DFT results

Bi6GeSe10 (R-3m), electrons by HSE06 + spin-orbit coupling -> Seebeck coefficient at 300 K (doping 1e+18 per cm³) -240 μV/K, Seebeck coefficient at 300 K (doping 1e+19 per cm³) -89 μV/K, Seebeck coefficient at 300 K (doping 1e+20 per cm³) -38 μV/K
rhombohedral TiSnSe2 (R-3m, rhombohedral) by r²SCAN -> field gradient Vzz (Ti) -3.19 ×10²¹ V/m², field gradient's asymmetry (Ti) 0.00, quadrupole coupling size (Ti) 19.1 MHz, highest NQR line (Ti) 4.08 MHz, field gradient Vzz (Sn) 14.7 ×10²¹ V/m², field gradient's asymmetry (Sn) 0.00
HgCdTe2 (Cm) by r²SCAN+rVV10 and r²SCAN (remark: signs depend on the cell's orientation) -> piezoelectric strain coefficient (d11) 0.5 pC/N, piezoelectric strain coefficient (d12) -2.4 pC/N, piezoelectric strain coefficient (d13) 0.7 pC/N, piezoelectric strain coefficient (d15) 4.7 pC/N, piezoelectric strain coefficient (d24) -2.8 pC/N, piezoelectric strain coefficient (d26) -7.5 pC/N
ThPuBr5 (P21/m) by r²SCAN+rVV10 -> magnetic moment 0.0 μB per atom
tetragonal Rb2InGaTe4 (I-42m, tetragonal) by HSE06 -> theoretical band gap 1.7 eV
orthorhombic thallium titanyl phosphate (Pna21, orthorhombic) by r²SCAN+D3 (remark: D3 may have made this false) -> formation energy -2.6 eV per atom
beta-Sr2GeN2 by r²SCAN -> nearest neighbours (Ge–N) 1.85 Å, nearest neighbours (Sr–N) 2.55 Å
Ti3AuAl2 (Cmmm) by r²SCAN -> field gradient Vzz (Al) -2.47 ×10²¹ V/m², field gradient's asymmetry (Al) 0.06, quadrupole coupling size (Al) 8.74 MHz, highest NQR line (Al) 2.62 MHz
niobium iron antimonide half-Heusler by rVV10 -> longitudinal speed of sound 5.61 km/s, transverse speed of sound 3.04 km/s, Debye temperature 383 K; vs measured: Debye temperature 375 K (polycrystal, calorimetric, C/T vs T² fit below 11 K)
Fm-3m Pd(111)/C2/c Y2SiO5(11-1) by r²SCAN+rVV10 -> shortest distance across 2.02 Å, interface dipole 1.45 eV
tetragonal SrCaZn2F8 (I-4, tetragonal) by r²SCAN -> rms displacement at 298 K (Sr, c) 0.089 Å, rms displacement at 298 K (Sr, perpendicular to c) 0.100 Å, rms displacement at 298 K (Ca, c) 0.093 Å, rms displacement at 298 K (Ca, perpendicular to c) 0.104 Å, rms displacement at 298 K (Zn, c) 0.134 Å, rms displacement at 298 K (Zn, perpendicular to c) 0.101 Å
monoclinic BaSrPt (C2/m, monoclinic) by r²SCAN+rVV10 -> reflectance (450 nm) 23 %, reflectance (550 nm) 36 %, reflectance (633 nm) 51 %, reflectance (650 nm) 52 %
NiAs-type IrSn, +0.5% biaxial strain in the (11-20) plane by optB88-vdW -> density of states within about 0.2 eV of the Fermi level 0.392 states/eV per atom, mean Fermi velocity 7.724 10⁵ m/s, energy relative to the unstrained cell 0.571 meV/atom, mean in-plane stress, positive in tension 0.929 GPa
tetragonal SrMg4Cu2 (P42/mnm, tetragonal) by r²SCAN -> electrons per atom (filled shells, Cu 3d) 9.9, band centre from the Fermi level (filled shells, Cu 3d) -2.99 eV
orthorhombic LiPdPaS3 (Cmcm, orthorhombic) by r²SCAN+rVV10 -> electron mass within layers 8.1 m_e, electron density of states mass 18 m_e, effective density of conduction states at 300 K 2e+21 per cm³, distance to the next conduction band 0.00 eV, hole mass 1.7 m_e, hole mass within layers 1.2 m_e
TlInSeBr6 (I-4) by PET-OMat-S (machine-learned potential) -> formation energy -0.6 eV per atom